Calculated properties

KNbS$_2$ (P6$_3$/mmc, no. 194) by DFT-LDA -> calculated smallest direct gap 1.472 eV
Hg3TeS2 (Imm2), temperature: 300 by scattering in proportion to the density of states in r²SCAN with spin-orbit coupling -> thermoelectric power of the undoped compound at 300 K, with relaxation time inversely proportional to the density of states -157 μV K⁻¹
SrSnAs (P4/nmm, no. 129) by phonons alone in PBEsol, at 300 K -> 300 K mean free path of conduction electrons 6.5 nm
Sr$_2$NiOsO$_6$ (I4/m, no. 87) by r2SCAN meta-GGA -> max. atomic moment 1.71 Bohr magnetons, net magnetization 0.39 T, spin polarization ratio at the Fermi energy (absolute value) 100 %
Cs$_2$ZnSnO$_4$ (I$\bar{4}$, no. 82) by r²SCAN+rVV10 -> theoretical density 5.57 g/cm³, energy relative to competing phases 53 meV atom⁻¹, E$_{coh}$ per atom 4.00 eV atom⁻¹
CaF2 (Fm-3m), -1% biaxial strain in the (001) plane by PW91 -> calculated smallest direct gap 7.467 eV; vs experiment: unstrained CaF2 (Fm-3m): smallest direct gap 12.1 eV (far-UV reflectance)
wurtzite ZnO (P63mc), -0.8% biaxial strain in the (0001) plane by DFT (PBEsol) -> unit-cell parameter a 3.206 Å, c 5.258 Å, theoretical density 5.776 g/cm³, average nearest-neighbor distance 1.964 Å, shortest center-to-vertex distance in the O coordination polyhedron 1.964 Å, longest O–X distance (X = first-shell neighbor) 1.970 Å; vs experiment: unstrained ZnO (P63mc): a = 3.252, c = 5.203 Å; unstrained ZnO (zincite, P63mc): density 5.68 g/cm³ (from specific gravity)
Ag$_2$SiP$_2$ (I$\bar{4}$2d, no. 122) by HSE06 hybrid DFT -> calculated min. direct gap 0.70 eV, theoretical density 5.52 g/cm³, energy relative to competing phases -33 meV atom⁻¹